Computed values

[r2SCAN] TaUCa4O9 [P3c1]: E_form = -3.38 eV atom⁻¹
[r2SCAN+D4] WSb2O6 [P-3]: E_form = -1.73 eV atom⁻¹
[PBE] palladium thiophosphate [P-3m1]: E_form = -0.34 eV atom⁻¹
[r2SCAN] NaHgPb [P-6m2]: E_form = -0.20 eV atom⁻¹
[r2SCAN] sodium chlorate [R3m]: E_form = -0.68 eV atom⁻¹; vs measured: NaClO3 (P213): formation enthalpy = -365.8 kJ/mol (298.15 K, National Bureau of Standards evaluation of thermochemical measurements)
[r2SCAN] NbTaCr2O8 [P2]: E_form = -2.78 eV atom⁻¹
[r2SCAN] PbGePAs [R3m] (remark: doubtful: it includes the strain energy of another functional's geometry): E_form = 0.03 eV atom⁻¹
[PBEsol] AlB2N2P [I-4m2]: E_form = -0.69 eV atom⁻¹
[LDA] AgInSSe [Cc]: E_form = -0.42 eV atom⁻¹
[r2SCAN] Rh4NaAs3 [P4/mmm]: E_form = -0.58 eV atom⁻¹
[r2SCAN] NiGa [P6/mmm]: E_form = -0.40 eV atom⁻¹; vs measured: NiGa (Pm-3m): formation enthalpy = -89.81 kJ/mol (powder, 298 K, direct synthesis calorimetry)
[r2SCAN] Rh6MgAs4 [P-6m2]: E_form = -0.57 eV atom⁻¹